Computed values

At the HSE level, Ca3Ti2O7 in I4/mmm (at the lattice parameters of Sr3Ti2O7) shows a calculated band-gap energy of 3.4 eV. Experiment gives unstrained Ca3Ti2O7 (Cmc21) a band gap of 3.94 eV (single crystal, 300 K, optical absorption).
According to HSE, TiPdGe in F-43m has a calculated band-gap energy of 1.0 eV.